First-principles data

* LaRhF₆ in R3̄, no. 148: MGGAC calculated band-gap energy 3.31 eV
* BaSrAg2P2 in P-3m1, holes: r2SCAN+SOC (remark: The undoped crystal's own electrons and holes change the coefficient by 10 μV/K or more up to 10¹⁹ per cm³ at 600 K and up to 10¹⁹ at 900 K, and the second set's often at heavier doping and lower temperature too. Those values hang on the gap, and on giving electrons and holes the same relaxation time. r2SCAN usually makes a gap too narrow. HSE06 gives these bands a gap of 0.72 eV) peak thermoelectric power factor per relaxation time at 300 K 5.3 ×10¹⁰ W/(m K² s), peak thermoelectric power factor per relaxation time at 600 K 14 ×10¹⁰ W/(m K² s), peak thermoelectric power factor per relaxation time at 900 K 24 ×10¹⁰ W/(m K² s)
* ZnCoO₂ in Pmmm, no. 47: GGA-PBEsol speed of sound (shear waves, polycrystal) 3.001 km/s, Debye temperature derived from elastic moduli 477.0 K
* Zn₃CoFe₈O₁₆ in P4̄m2, no. 115: r2SCAN+U modulus of rigidity (G) 74.7 GPa, elastic modulus 197 GPa, lateral contraction ratio ν 0.32, density 5.27 g/cm^3, modulus of hydrostatic compression 184 GPa, universal anisotropic index 0.44
* Rb₂TlCl₅ in I4mm, no. 107: PET-OMAD-S (machine-learned potential) (remark: without LO-TO splitting) ω_max(Γ) 281 cm⁻¹
* C₁₁H₁₅N₃O₃ in P2₁, no. 4: r2SCAN+rVV10 shifted to the HSE06 gap refractive index along the b axis at 589 nm 1.66, refractive index n for 589 nm light polarised at 25° to the c axis 1.82, RI at 589 nm (vibration direction 40° from a) 2.64
* C₆H₇BrO₄ in P2₁, no. 4: r2SCAN+rVV10 number of 2p electrons per carbon atom in filled states 2.5, centroid of the occupied C 2p PDOS (E_VBM = 0) -4.78 eV, number of 1s electrons per hydrogen atom in filled states 0.7, centroid of the occupied H 1s PDOS (E_VBM = 0) -4.48 eV, number of 2p electrons per oxygen atom in filled states 4.5, centroid of the occupied O 2p PDOS (E_VBM = 0) -3.51 eV
* Tl₃TeO₃F₃ in R3m, no. 160: r²SCAN energy above the convex hull 31 meV per atom, E_coh 3.46 eV per atom, density 7.25 g/cm^3, formation energy with SOC -1.431 eV per atom
* Ba₂InO₃Cl in P4/nmm, no. 129, temperature: 600, bands: hse06, carriers: holes, doping: 19: phonons at Γ and the response to a field (r2SCAN) low-frequency dielectric constant used as input to AMSET 19.1, effective polar phonon frequency in energy units 37 meV
* AcCmN₂ in R3̄m, no. 166: r²SCAN total magnetic moment 7 μB per formula unit, magnetization 1.11 T, spin polarization P at the Fermi energy 99 %
* Hf₂ZrPbSe₈ in P3m1, no. 156: r2SCAN+D3(BJ) (remark: without LO-TO splitting) ω_max(Γ) 259 cm⁻¹
* Ti3IrPd2Ge2Si in Amm2: DFT-LDA average DOS within approximately ±0.2 eV of the Fermi level 0.744 states/eV per atom
* Ti₃Nb₂Al₃ in Immm, no. 71: r²SCAN modulus of rigidity (G) 59.5 GPa, elastic modulus 155 GPa, lateral contraction ratio ν 0.30, density 5.09 g/cm^3, modulus of hydrostatic compression 129 GPa, universal anisotropic index 3.1
* Cs5AuPoO2 in P4/mmm: r2SCAN+rVV10 main component Vzz of the EFG tensor at Po 3.17 ×10²¹ V/m², quadrupole asymmetry parameter for polonium 0.00, main component Vzz of the EFG tensor at O 11.0 ×10²¹ V/m², quadrupole asymmetry parameter for oxygen 0.00, O NQCC (absolute value) 6.82 MHz, highest ν_NQR(O) 2.04 MHz
* KCuHfS₃ in Cmcm, no. 63, neutral Hf_{Cu} defect, 36-atom supercell, referenced to the pure elements: GGA-PBEsol ΔEf 0.48 eV
* cubic BaCl₂ in Fm3̄m, no. 225: HSE calculated band-gap energy 6.91 eV
* Ta₃CP in Cmcm, no. 63: r²SCAN DOS at the Fermi level 0.48 per eV per atom
* MgCd₃SeTe₃ in Pmm2, no. 25: GGA-PBEsol effective mass of electrons 0.08 m0
* Rb₂HfI₄Br₂ in I4/mmm, no. 139: r2SCAN+SOC SOC-induced valence-band spin splitting 0.00 meV, linear spin-splitting coefficient for holes 0.00 eV Å, conduction-band spin-orbit splitting ΔSO 0.28 eV, spin-orbit-induced spin splitting in the conduction band 0.00 meV, k-linear conduction-band spin-splitting coefficient 0.00 eV Å
* Ta₃Au in P4/mmm, no. 123: r²SCAN Im ε_inter at ħω = 3 eV 15, Im ε_inter at ħω = 5 eV 13
* La2ZnMnO6 in C2/m: r2SCAN+U shifted to the HSE06 gap RI at 589 nm (vibration direction 42° from a) 2.38, index of refraction at 18° to the b-axis for a wavelength of 589 nm 2.39, refractive index n for 589 nm light polarised at 3° to the c axis 2.43
* Fe₂MnSi in Fm3̄m, no. 225: AM05 spin magnetic moment of Fe 0.47 μB, spin magnetic moment of Mn 2.40 μB; vs experiment: ordered moment = 2.3 μB (L2_1 full Heusler, for Mn, neutron diffraction)
* NaCuPdF6 in P42nm: r2SCAN+U mean Na Bader volume 7.5 Å³, mean Cu Bader volume 9.1 Å³, mean Pd Bader volume 12.4 Å³, mean F Bader volume 13.8 Å³
* ScGaO₃ in P6₃cm, no. 185: r2SCAN with the gap of HSE06, with independent particles maximum principal index of refraction at λ = 450 nm 2.03